First-principles data

With r2SCAN+rVV10, we obtain for Fm-3m Al(110) on P6/mmm YSi2(11-20) a work of separation of 1.33 J/m², a shortest distance across of 2.47 Å and a contact potential of 0.479 eV.

Calculations on Pd2Cu2Zn3 (C2/m, No. 12) with r²SCAN (remark: metallic, and in good metals electrons carry most of the heat) yield a bulk over shear modulus of 4.07, a longitudinal sound speed of 4.54 km/s, a transverse sound speed of 1.95 km/s, a mean sound speed of 2.21 km/s, a Debye temperature of 278 K and a minimum lattice thermal conductivity of 0.84 W/(m K).

With r2SCAN+rVV10 and r2SCAN, we obtain for ZnIn2Se2S2 (P1, No. 1) (remark: signs depend on the cell's orientation) a piezoelectric stress coefficient (e11) of -0.03 C/m², a piezoelectric stress coefficient (e12) of -0.03 C/m², a piezoelectric stress coefficient (e13) of -0.03 C/m², a piezoelectric stress coefficient (e14) of 0.21 C/m², a piezoelectric stress coefficient (e15) of -0.07 C/m² and a piezoelectric stress coefficient (e16) of 0.01 C/m².

With r2SCAN+rVV10 with HSE06 band edges, we obtain for interstitial silver in chalcopyrite silver indium selenide (in the growth that favours it most) a formation energy with Fermi level in mid gap of 0.63 eV.

Calculations on Ag4Au3 (Immm, No. 71) with r²SCAN yield a volume of 17 Å³/atom.

With r²SCAN, we obtain for Zr6RuZn5 (Cmmm, No. 65) a plasma frequency of 1.53 eV, a rms Fermi velocity of 2.77 ×10⁵ m/s, a resistivity times mean free path of 62.8 ×10⁻¹⁶ Ω m², a lowest plasma frequency of 1.29 eV, a highest plasma frequency of 1.65 eV and a resistivity times mean free path along best axis of 53.8 ×10⁻¹⁶ Ω m².

Calculations on a selenium vacancy defect in LaBiOSe2 (P4/nmm, No. 129) (site 2c at 0.25 0.25 0.81, in the growth that favours it most) with r2SCAN+rVV10 with HSE06 band edges (remark: further charges may be stable; By its imaginary polar vibration the perfect crystal would distort at 0 K, and these numbers are for the undistorted form) yield a formation energy with Fermi level at valence band top (charge +2) of -0.83 eV, a formation energy with Fermi level at valence band top (charge +1) of 0.18 eV and a formation energy with Fermi level at valence band top (charge 0) of 1.20 eV.

With r²SCAN, we obtain for Be2SeS (I-42d, No. 122) (at 600 K) a lattice thermal conductivity within one 100 nm grain (a) of 11 W/(m K), a lattice thermal conductivity within one 100 nm grain (b) of 11 W/(m K) and a lattice thermal conductivity within one 100 nm grain (c) of 12 W/(m K).

Calculations on ZrSe2 (R-3m) (-0.75% biaxial strain in the (0001) plane) with HSEsol yield a calculated band gap of 0.8 eV. Experimentally, unstrained ZrSe2 (P-3m1) has a band gap of 1.18 eV.

Calculations on an antimony vacancy defect in hexagonal GST124 (R-3m, No. 166) (in the growth that favours it most) with r2SCAN+rVV10 with HSE06 band edges yield a formation energy with Fermi level at valence band top (charge 0) of 0.66 eV, a formation energy with Fermi level at valence band top (charge -1) of 0.66 eV, a formation energy with Fermi level at valence band top (charge -2) of 0.67 eV and a formation energy with Fermi level at valence band top (charge -3) of 0.68 eV.

With PBEsol, we obtain for Hf4SbC2As (P-6m2, No. 187) a lowest optical phonon at the zone centre (negative if imaginary) of 67.43 cm⁻¹, a resistivity from phonons at 300 K (in the basal plane) of 26.25 μΩ cm, a resistivity from phonons at 300 K (along c) of 107.2 μΩ cm, an electron-phonon coupling constant λ of 0.549 and an electrons' mean free path at 300 K of 4.606 nm.

Calculations on CaRhIn (Pnma, No. 62) with r²SCAN yield a states at the Fermi level of 0.51 per eV per atom.